Simulation summary

Pb₂MgSSe₂ (Imm2) (uniaxial strain ε = +1.5% along [100]) was studied in PET-OMat-S (machine-learned potential), where its E_strained − E_unstrained equals 1.131 meV/atom and its uniaxial normal stress (compression negative) equals 0.925 GPa.
When Sr3Al2O6 (Pa-3) is measured, the band gap is 6.3 eV. Within HSE06, Sr₃Al₂O₆ (strontium aluminum oxide) (I4/mmm) is found to have a calculated Eg of 3.64 eV.
CuSi₆₄ (copper silicide) (R3̄m) was studied in r2SCAN, where its G-modulus equals 58 GPa and its Young's modulus E equals 146 GPa.
CaLa3Sn2 (Ibam) was studied in r2SCAN, where its elastic tensor component C11 equals 86.5 GPa, its elastic tensor component C12 equals 24.5 GPa, its elastic tensor component C13 equals 11.4 GPa, its elastic tensor component C22 equals 103 GPa, its elastic tensor component C23 equals 27.7 GPa and its elastic tensor component C33 equals 90.3 GPa.
Within r²SCAN+U, Ba₂MnPtO₆ (barium manganese platinum oxide) (P3̄m1) (remark: has imaginary modes; without LO-TO splitting) is found to have a highest phonon wavenumber at q = 0 (without LO–TO splitting) of 636 1/cm.
Within r²SCAN and r²SCAN+rVV10, BiAlSe₃ (bismuth aluminum selenide) (Ama2) is found to have a n (E ∥ a) of 2.944, a refractive index nb (E ∥ b) of 2.447 and a refractive index for light polarized along the c axis of 2.831.
Within r2SCAN, LuScAs₂O₈ (I4̄m2) ([001], [100] shear strain component = +4.5%) is found to have an average nearest-neighbor distance of 1.765 Å.
Sr₂CrNbO₆ (strontium chromium niobium oxide) (C2/m) was studied in r²SCAN+U, where its effective mass of holes normal to the (100) plane equals 1.9 m0, its hole mass parallel to the c-axis equals 3.7 m0 and its hole eff. mass (b direction) equals 3.7 m0.
Within HSE06, Rb2Pu3IrO12 (C2) is found to have a calculated Eg^dir of 0.87 eV.
BiTeF (P6₃mc) (biaxially strained by +2% in the (0001) plane) was studied in r²SCAN+D3(BJ)-ATM, where its mean high-frequency relative permittivity equals 8.266 and its isotropically averaged refractive index n(λ → ∞) equals 2.875.
Se substituting for P in PdP3 (Im-3) (1 in 24) was studied in PBEsol, where its density of states within about 0.4 eV of the Fermi energy equals 0.381 states/eV per atom.
A nearest-neighbor W_In–Sn_In pair in InGaZnO₄ (indium gallium zinc oxide) (P2/m) (ordered alloy structure) was studied in PBE0 (remark: at or just beyond a band edge in HSE06), where its ε(1+/2+) − Ev equals 3.38 eV and its Ec − ε(1+/2+) equals 0.31 eV.
Within r2SCAN, KHgCdF6 (P312) is found to have a size of the spin moment per mercury atom with spin-orbit interaction included of 0.29 μ_B and a net μ_spin (SOC) of 0.97 μB per formula unit.
Within r²SCAN+SOC, CsRbThBaS₄ (P2/m) is found to have a CBM effective mass of 0.66 m0.
A (110)-oriented surface of MgZr₂O₅ (magnesium zirconium oxide) (Cmcm) (outermost layer 2 O, subsurface O) was studied in r2SCAN, where its position of filled surface states above the valence band edge equals 0.30 eV and its directionally averaged tensile surface stress equals 1.3 N/m.
Within r²SCAN+rVV10, C18H34MnN4O14 (P-1) is found to have a heat of formation of -0.62 eV/atom.
In the lab, unstrained Sr3Cr2O8 (monoclinic, orbitally ordered, C2/c) shows a saturation moment per atom of 0.1515 μB (single crystal, in a saturating field, 1.5 K, pulsed high-field magnetisation). Sr₃Cr₂O₈ (strontium chromium oxide) (R3̄m) (uniaxial strain ε = +1.5% along [0001]) was studied in mBEEF, where its magnetization M equals 0.15 μB per atom.
When MoO(PO4) (P4/n) is measured, the Néel temperature is 16.2 K (by neutron diffraction, on a single crystal) and the Curie-Weiss temperature is -6 K (give or take 1, along c, from the magnetic susceptibility, on a single crystal). MoO(PO₄) (Pnma) was studied in r²SCAN+U, where its critical temperature for antiferromagnetic order equals 8.7 K, its TMF equals 26 K, its Curie–Weiss temperature equals -24 K, its spin-wave bandwidth equals 14 meV, its spin-wave velocity along the fastest direction equals 5.5 km/s and its slowest magnon speed equals 1.7 km/s.
Within r2SCAN, Ti4BiSb (I4mm) is found to have an average interband ε₂ between 800 and 2500 nm of 37.
Within HISS, Cd substituting for Al (12-fold site) in IrCuAl2 (Cmme) (1 in 24) is found to have a density of states within about 0.4 eV of the Fermi energy of 0.036 states/eV per atom.
the Ca-Au compound Ca₅Au₆ (Immm) was studied in r2SCAN, where its calcium 3d density of states at the Fermi energy per eV per calcium atom equals 0.52 and its gold 5d density of states at the Fermi energy per eV per gold atom equals 0.032.
Within r2SCAN, CsSc(HPO₄)₂ (P2₁/c) is found to have an elastic tensor component C11 of 105 GPa, an elastic tensor component C12 of 32.6 GPa, an elastic tensor component C13 of 24.9 GPa, an elastic tensor component C22 of 70.7 GPa, an elastic tensor component C23 of 31.4 GPa and an elastic tensor component C33 of 71.9 GPa.
TiV2Sn (P42/mmc) was studied in r2SCAN, where its logarithmic volume derivative of the magnetic moment equals 1.86 and its bulk modulus −V(∂P/∂V) equals 113 GPa.
Within r2SCAN, the Zr-Rh-Pt compound ZrRh₂Pt₈ (C2/m) is found to have a ρλ along the worst axis of 14.8 ×10⁻¹⁶ Ω m² and a spin polarization P of the electric current of -5 %.